Simulation summary

Compound, Symmetry, System, Functional, Result, lab value
TaIrCo2, P4/mmm, -, PBEsol, unit-cell parameter a 3.723 Å; lattice parameter c 3.663 Å; calculated density 16.06 g/cm^3; nearest-neighbor distance averaged over all atoms 2.611 Å, -
L12 ScAl3, Pm-3m, at 5 GPa, PBEsol, unit-cell parameter a 4.006 Å; calculated density 3.251 g/cm^3; nearest-neighbor distance averaged over all atoms 2.833 Å; distance from aluminum to the closest atom in its first coordination shell 2.833 Å; longest Al–neighbour distance in the first coordination sphere 2.833 Å; volume strain εV -4.805 %, "ScAl3 (L12 ordered cubic, Pm-3m) at ambient pressure: a = 4.103 Å (300 K); ScAl3 (Pm-3m) at ambient pressure: density = 3.032 g/cm³ (X-ray density)"
antifluorite Rb2Se, Fm-3m, at 0.5 GPa, PBEsol, unit-cell parameter a 7.868 Å; calculated density 3.408 g/cm^3; nearest-neighbor distance averaged over all atoms 3.407 Å; distance from rubidium to the closest atom in its first coordination shell 3.407 Å; longest Rb–neighbour distance in the first coordination sphere 3.407 Å; volume strain εV -2.989 %, "Rb2Se (Fm-3m) at ambient pressure: a = 8.01 Å (quoted from the D'Ans-Lax handbook); Rb2Se (cubic, Fm-3m) at ambient pressure: density = 3.22 g/cm³ (298 K)"
β-LiAl, Fd-3m, -, PBEsol, unit-cell parameter a 6.320 Å; calculated density 1.785 g/cm^3; nearest-neighbor distance averaged over all atoms 2.736 Å; average distance d_avg from Al to the 8 nearest atoms 2.736 Å, "a = 6.36 Å (B32 (NaTl type)), density = 1.725 g/cm³ (δ, cubic)"
RbC8, P6/mmm, -, LDA, unit-cell parameter a 4.923 Å; lattice parameter c 5.468 Å; calculated density 2.627 g/cm^3; nearest-neighbor distance averaged over all atoms 1.605 Å; separation of the closest pair of atoms 1.421 Å, -
ordered Mg0.5Zn0.5Se, "R-3m, no. 166", uniaxial [0001] strain of -2.4%, PBEsol, unit-cell parameter a 3.816 Å; lattice parameter c 18.14 Å; calculated density 5.393 g/cm^3; nearest-neighbor distance averaged over all atoms 2.655 Å; distance from magnesium to the closest atom in its first coordination shell 2.707 Å; longest Mg–neighbour distance in the first coordination sphere 2.707 Å, -
Mg2PbSn2S5, I4/mmm, -, PBE, unit-cell parameter a 4.055 Å; lattice parameter c 28.02 Å; calculated density 4.709 g/cm^3; nearest-neighbor distance averaged over all atoms 2.639 Å, -
wurtzite BP, "P63mc, no. 186", +1% isotropic strain within the (0001) plane, PBEsol, unit-cell parameter a 3.211 Å; lattice parameter c 5.269 Å; calculated density 2.949 g/cm^3; nearest-neighbor distance averaged over all atoms 1.967 Å; distance from boron to the closest atom in its first coordination shell 1.967 Å; longest B–neighbour distance in the first coordination sphere 1.976 Å, "unstrained BP (cubic, F-43m): density = 2.97 g/cm³"
L10 AuCu, P4/mmm, at 12 GPa, PBEsol, unit-cell parameter a 2.776 Å; lattice parameter c 3.475 Å; calculated density 16.15 g/cm^3; nearest-neighbor distance averaged over all atoms 2.621 Å; distance from gold to the closest atom in its first coordination shell 2.621 Å; longest Au–neighbour distance in the first coordination sphere 2.776 Å, "AuCu (tetra-auricupride, P4/mmm) at ambient pressure: density = 15.03 g/cm³; AuCu (P4/mmm) at ambient pressure: a = 2.8, c = 3.67 Å (diffraction)"
GaAl2As3 (gallium aluminum arsenide), "P3m1, no. 156", -, PBEsol, unit-cell parameter a 4.014 Å; lattice parameter c 9.829 Å; calculated density 4.218 g/cm^3; nearest-neighbor distance averaged over all atoms 2.457 Å, -
Sr2NH, R-3m, -, PBEsol, unit-cell parameter a 3.766 Å; lattice parameter c 18.73 Å; calculated density 4.120 g/cm^3; nearest-neighbor distance averaged over all atoms 2.622 Å, -
GaSrGeH, "P3m1, no. 156", +1.5% isotropic strain within the (0001) plane, PBEsol, unit-cell parameter a 4.261 Å; lattice parameter c 4.810 Å; calculated density 5.072 g/cm^3; nearest-neighbor distance averaged over all atoms 2.125 Å; distance from hydrogen to the closest atom in its first coordination shell 1.743 Å; longest H–neighbour distance in the first coordination sphere 1.743 Å, -
LiBaAs (lithium barium arsenide), "P-6m2, no. 187", -, PBEsol, unit-cell parameter a 4.500 Å; lattice parameter c 4.530 Å; calculated density 4.581 g/cm^3; nearest-neighbor distance averaged over all atoms 2.881 Å; distance from arsenic to the closest atom in its first coordination shell 2.598 Å; longest As–neighbour distance in the first coordination sphere 2.598 Å, -
TaBiYKO6, "P4mm, no. 99", -, PBE+D3(BJ), unit-cell parameter a 4.004 Å; lattice parameter c 9.376 Å; calculated density 6.781 g/cm^3; nearest-neighbor distance averaged over all atoms 2.164 Å, -
PdNi, R-3m, -, PBEsol, unit-cell parameter a 2.652 Å; lattice parameter c 12.51 Å; calculated density 10.79 g/cm^3; nearest-neighbor distance averaged over all atoms 2.587 Å; separation of the closest pair of atoms 2.587 Å, -
ordered Ga0.5Al0.5P, "P3m1, no. 156", external pressure of 8 GPa, PBEsol, unit-cell parameter a 3.744 Å; lattice parameter c 6.177 Å; calculated density 3.513 g/cm^3; nearest-neighbor distance averaged over all atoms 2.298 Å; distance from gallium to the closest atom in its first coordination shell 2.298 Å; longest Ga–neighbour distance in the first coordination sphere 2.301 Å, -
AgInTe2, I-42d, -, PBEsol, unit-cell parameter a 6.431 Å; lattice parameter c 12.77 Å; calculated density 6.010 g/cm^3; nearest-neighbor distance averaged over all atoms 2.762 Å; average distance d_avg from In to the 4 nearest atoms 2.812 Å, "a = 6.443, c = 12.636 Å, density = 6.12 g/cm³ (chalcopyrite, X-ray)"
NiTiGe half-Heusler, -, external pressure of 6 GPa, PBEsol, unit-cell parameter a 5.527 Å; calculated density 7.048 g/cm^3; nearest-neighbor distance averaged over all atoms 2.393 Å; distance from germanium to the closest atom in its first coordination shell 2.393 Å; longest Ge–neighbour distance in the first coordination sphere 2.393 Å; volume strain εV -3.406 %, "NiTiGe (NiTiSi type, Pnma) at ambient pressure: density = 7.11 g/cm³ (293 K, X-ray density, X-ray diffraction)"
hexagonal ReB2, P63/mmc, at 16 GPa, PBEsol, unit-cell parameter a 2.846 Å; lattice parameter c 7.375 Å; calculated density 13.34 g/cm^3; nearest-neighbor distance averaged over all atoms 1.926 Å; distance from rhenium to the closest atom in its first coordination shell 2.198 Å; longest Re–neighbour distance in the first coordination sphere 2.217 Å, "ReB2 (P63/mmc) at ambient pressure: density = 12.7 g/cm³; ReB2 (hexagonal ReB2, P63/mmc) at ambient pressure: a = 2.899 Å (synchrotron powder XRD)"
rocksalt ScAs, "Fm-3m, no. 225", external pressure of 4 GPa, PBEsol, unit-cell parameter a 5.339 Å; calculated density 5.231 g/cm^3; nearest-neighbor distance averaged over all atoms 2.670 Å; distance from scandium to the closest atom in its first coordination shell 2.670 Å; longest Sc–neighbour distance in the first coordination sphere 2.670 Å; volume strain εV -3.907 %, "ScAs (NaCl type, Fm-3m) at ambient pressure: a = 5.487 Å"
zincblende BeS, -, -, PBEsol, unit-cell parameter a 4.837 Å; calculated density 2.411 g/cm^3; nearest-neighbor distance averaged over all atoms 2.094 Å; distance from beryllium to the closest atom in its first coordination shell 2.094 Å; longest Be–neighbour distance in the first coordination sphere 2.094 Å, "a = 4.85 Å (zincblende, 298 K), density = 2.36 g/cm³ (ZnS type)"
AuAg2Sn intermetallic, "P-6m2, no. 187", -, r²SCAN, unit-cell parameter a 3.094 Å; lattice parameter c 9.407 Å; calculated density 11.32 g/cm^3; nearest-neighbor distance averaged over all atoms 2.910 Å, -
zinc-blende ZnSe, F-43m, -, PBEsol, unit-cell parameter a 5.631 Å; calculated density 5.371 g/cm^3; nearest-neighbor distance averaged over all atoms 2.438 Å; distance from zinc to the closest atom in its first coordination shell 2.438 Å; longest Zn–neighbour distance in the first coordination sphere 2.438 Å, "a = 5.668 Å (cubic, 300 K), density = 5.27 g/cm³ (300 K)"
TiSb2 (titanium antimonide), "I4/mcm, no. 140", -, PBEsol, unit-cell parameter a 6.638 Å; lattice parameter c 5.707 Å; calculated density 7.696 g/cm^3; nearest-neighbor distance averaged over all atoms 2.865 Å, "a = 6.666, c = 5.817 Å (CuAl2 type)"